First-principles data

When DyPd₂Ga intermetallic (Fm-3m, cubic) is calculated with GGA-PBE, the atomic volume is 18.2 Å³ per atom.

We ran PBE0 on HF (Cmc2₁, orthorhombic) and found that its atomic volume is 11.2 Å³ per atom.

We ran r²SCAN on Rb2BaBeI6 (Cmc21) and found that its atomic volume is 47.4 Å³ per atom.

When Ni₃Pd₃Ge₂As (P-62m, hexagonal) is calculated with r²SCAN, the atomic volume is 13.4 Å³ per atom.

We ran r²SCAN on AgAuTe4 (P2/c) and found that its atomic volume is 29.4 Å³ per atom. Experimentally, AgAuTe4 (P2/c) has a volume of 27.81 Å³/atom (diffraction).

We ran r2SCAN+rVV10 on Cs₃CdTl₅ intermetallic (Cmcm, orthorhombic) and found that its atomic volume is 40.4 Å³ per atom.

When HgReO₄ (mercury rhenium oxide) (P-1, triclinic) is calculated with r²SCAN, the atomic volume is 17.6 Å³ per atom.

We ran r2SCAN+U on FeRu(BO₃)₂ (P-1, triclinic) and found that its atomic volume is 9.3 Å³ per atom.

We ran r²SCAN on SrCm₂O₄ (Cmcm, orthorhombic) and found that its atomic volume is 16.1 Å³ per atom.

We ran PET-MAD-S 1.6 (machine-learned potential) on 3C-SiC (F-43m) (-2.4% uniaxial strain along [110]) and found that its atomic volume is 10.2 Å³ per atom. When unstrained SiC (F-43m) is measured, the volume is 10.35 Å³/atom (diffraction).

We ran r²SCAN on PdCuH₂ (palladium copper hydride) (R-3m, rhombohedral) and found that its atomic volume is 8.0 Å³ per atom.

When HfOs (Pm-3m) is calculated with r²SCAN, the atomic volume is 17.1 Å³ per atom. When it is measured, the volume is 16.99 Å³/atom (diffraction).

We ran r²SCAN on In2(BF4)F (Pnnm) and found that its atomic volume is 16.9 Å³ per atom.

When MgRhSi (Pnma) is calculated with GGA-PBEsol, the atomic volume is 15.2 Å³ per atom.

When NaCrSe₂ (sodium chromium selenide) (R-3m, rhombohedral) is calculated with r²SCAN, the atomic volume is 20.7 Å³ per atom. Experiment gives it a volume of 20.50 Å³/atom (300 K, diffraction).

We ran r²SCAN on Nb₂BAs (P6₃/mmc, hexagonal) and found that its atomic volume is 14.9 Å³ per atom.